Computed values

r²SCAN run on Pt3VO8 (space group P2/m, #10) finished: density = 10.02 g/cm^3, decomposition energy (negative if stable) = 14 meV per atom, cohesive energy Ec = 4.85 eV per atom
HSE06 run on NbIBr3 (space group C2/m, #12) finished: calculated Eg^dir = 0.49 eV
r²SCAN run on spinel CdCr2S4 (space group Fd-3m) finished: site magnetic moment (max.) = 2.81 μB [experimental value: ordered moment 3 μB (normal cubic spinel, single crystal, for Cr, 2 K, SQUID magnetometry)]
r²SCAN run on Ba2PdHg (space group Fm-3m) finished: density = 7.45 g/cm^3, decomposition energy (negative if stable) = 97 meV per atom, cohesive energy Ec = 2.65 eV per atom, N(EF) = 0.86 per eV per atom
r²SCAN run on CaSO4 (space group Cmcm, #63) finished: density = 2.73 g/cm^3, decomposition energy (negative if stable) = 40 meV per atom, cohesive energy Ec = 5.09 eV per atom [experimental value: density 3 g/cm³ (298 K), cohesive energy 2887.8 kJ/mol (298.15 K, enthalpy of atomisation at 298 K)]
PBE run on C15 ZrZn2 finished: average volume per atom = 17 Å3/atom [experimental value: volume 16.86 Å³/atom (diffraction)]
PBEsol run on SrCa2Cd (space group Cmcm) finished: average volume per atom = 37 Å3/atom
r²SCAN run on CaTi3Bi4 (space group Fmmm) finished: formation energy = -0.5 eV per atom
LDA run on ordered In0.5Al0.5P (space group P-4m2, #115), cell parameters taken from GaAlP2 finished: CBM effective mass = 0.31 m0
r²SCAN+rVV10 run on CsCd2Se3 (space group P4_12_12, #92) finished: density = 5.12 g/cm^3, decomposition energy (negative if stable) = 68 meV per atom, cohesive energy Ec = 2.77 eV per atom
PBEsol run on TiSiC2 (space group P3m1), +2% uniaxial strain along [1-100] finished: average volume per atom = 12 Å3/atom
r²SCAN+U run on Rb2MnPdF6 (space group Fm-3m, #225) finished: density = 4.78 g/cm^3, decomposition energy (negative if stable) = 39 meV per atom
PBE run on Cs4FeO4 (space group P4_2/n, #86) finished: density = 4.40 g/cm^3, decomposition energy (negative if stable) = 17 meV per atom, cohesive energy Ec = 3.58 eV per atom
r²SCAN run on MoNi2B (space group Pnma, #62) finished: bulk modulus B0 = 287 GPa
HSE06 run on CaBi2S3Br2 (space group R-3m, #166) finished: calculated electronic band gap = 1.6 eV
r²SCAN run on GdFe3B2 (space group P6/mmm, #191) finished: net spin moment = 0.4 Bohr magnetons per atom